Computed values

[r2SCAN+rVV10] amorphous HfO₂–Nb₂O₅–TiO₂ (64.4 mol% HfO₂, 13 mol% Nb₂O₅, 22.6 mol% TiO₂) (remark: a learned potential made the glass): density = 7.16 g/cm3
[r2SCAN+U] perovskite TmVO₃: shear modulus = 90.8 GPa, Young's modulus (Y) = 238 GPa, Poisson's ratio = 0.31, density = 8.17 g/cm3, bulk modulus under hydrostatic loading = 205 GPa, universal anisotropic index = 0.18
[r2SCAN+rVV10] MgC₂(110) (P4₂/mnm), t_film = 11.1 Å: surface ionization potential = 6.58 eV
[DFT-HSE06] Lu₂SiO₅ (C2/c): volume = 11.1 Å3/atom; vs experiment: Lu2SiO5 (P21/c): volume 12.04 Å³/atom (diffraction)
[DFT-r2SCAN] Ti₃P (P4₂/n): maximum atomic magnetic moment μ_max = 0.34 μ_B, magnetization = 0.00 T, absolute spin polarisation at the Fermi level = 0.00 %, lowest energy among non-FM spin configurations, referenced to FM = -5 meV per magnetic atom
[DFT-r2SCAN] Al₄As₂O₉ (Pbam): convex hull distance ΔE_hull = 0.0 meV atom⁻¹, energy of cohesion = 5.68 eV/atom, density = 3.95 g/cm3
[r2SCAN+rVV10] Sb₂Se₃(100) (Pnma)/BeSe(100) (F4̄3m): work of separation per unit area = 0.35 J/m2, shortest film–substrate distance = 2.18 angstrom, interfacial dipole = -0.87 eV
[DFT-r2SCAN] O3-NaRhO₂: sodium electric field gradient (Vzz) = -0.48 ×10²¹ V/m², asymmetry parameter of the electric field gradient at Na = 0.00, modulus of the sodium nuclear quadrupole coupling e²Qq/h = 1.21 MHz, highest Na NQR frequency = 0.606 MHz, rhodium electric field gradient (Vzz) = -0.47 ×10²¹ V/m², asymmetry parameter of the electric field gradient at Rh = 0.00
[DFT-r2SCAN] CuBSeS (Cc), neutral copper vacancy defect (Vac_{Cu}), at the Cu-rich extreme: formation energy = 0.04 eV
[DFT-r2SCAN] NbAu₂ (P6/mmm), neutral gold vacancy defect (Vac_{Au}), at the Au-rich extreme: formation energy = 1.21 eV
[r2SCAN and r2SCAN+rVV10] KZnSb (P6₃/mmc): frequency of the highest polar LO mode = 229 cm^-1
[DFT-r2SCAN] Ni₅Al₃(110) (Cmmm), top layer a half-occupied layer of NiAl, then Ni: surface formation energy = 2.29 J/m2
[r2SCAN+U] Cs₂LiMnO₄ (Cmc2₁), absolute temperature 300 K: κL = 1.1 W/(m·K), lattice thermal conductivity without isotope scattering = 1.1 W/(m·K), phonon thermal conductivity for a grain size of 100 nm = 0.91 W/(m·K), thermal diffusivity α (lattice only) = 0.59 mm²/s, CV/V = 1.79 MJ/(m³ K), heat-capacity-weighted relative anharmonic linewidth (% of phonon frequency) = 4.2
[DFT-HSE06] PHSeS (P1): theoretical min. direct gap = 0.14 eV, theoretical Eg^SOC = 0.10 eV, theoretical direct gap Eg,dir with spin-orbit coupling included = 0.10 eV
[DFT-r2SCAN] TiCrPd₆ (P4/mmm): magnetic moment per atom = 0.00 μB/atom
[DFT-r2SCAN] orthorhombic LiMgN, absolute temperature 600 K: κL ∥ a (within one 100 nm grain) = 4.1 W/(m·K), phonon thermal conductivity in the b direction inside one 100 nm grain = 4.5 W/(m·K), c-axis lattice thermal conductivity of a single 100 nm grain = 4.4 W/(m·K)
[r2SCAN+rVV10 with HSE06 band edges] Fm-3m Xe(110) on F-43m ScPtSb(110): valence band lineup (Xe measured from ScPtSb) = -5.02 eV, conduction band lineup (Xe measured from ScPtSb) = 1.17 eV
[DFT-r2SCAN] NbVSi (Pnma): dNN(V–Si) = 2.44 angstrom, dNN(Nb–Si) = 2.60 angstrom
[DFT-r2SCAN] BiCuOTe (P4/nmm): volume = 19.5 Å3/atom
[DFT-r2SCAN] cubic Mg₂Ge, absolute temperature 300 K: κL = 10 W/(m·K), lattice thermal conductivity without isotope scattering = 11 W/(m·K), phonon thermal conductivity for a grain size of 100 nm = 7.2 W/(m·K), thermal diffusivity α (lattice only) = 5.6 mm²/s, CV/V = 1.78 MJ/(m³ K), heat-capacity-weighted relative anharmonic linewidth (% of phonon frequency) = 1.2; vs experiment: thermal conductivity 13 W/(m K) (298 K, undoped)
[r2SCAN+rVV10 shifted to the HSE06 gap] Ca₄SiI₄ (C2/m): n(0) = 2.42, electronic dielectric constant = 5.87, refractive index at a wavelength of 589 nm = 2.90, Δn(λ → ∞) = 0.096, birefringence at a wavelength of 589 nm = 0.145, energy at which direct absorption first reaches 1 per micrometre = 1.24 eV
[optB88-vdW] Rb₂InGaAs₂O (Cm): electron effective mass = 0.14 m0
[rev-vdW-DF2] rutile NiF₂: K0 = 116 GPa; vs experiment: bulk modulus 120.71 GPa (rutile, 300 K, adiabatic, Hill average from single-crystal elastic constants, ultrasonic pulse)
[DFT-PBEsol] CuAgGa₂O₄ (P2/m): polycrystalline shear modulus in the Voigt-Reuss-Hill approximation = 55.03 GPa, E_VRH = 148.1 GPa, maximum zone-centre phonon frequency ω_max of the modelled cell = 677.1 cm^-1, enthalpy of mixing ΔH_mix from the R3̄m end members CuGaO₂ and AgGaO₂ = 13.66 meV atom⁻¹, ν_VRH = 0.346, longitudinal sound speed in the polycrystalline material = 5.860 km/s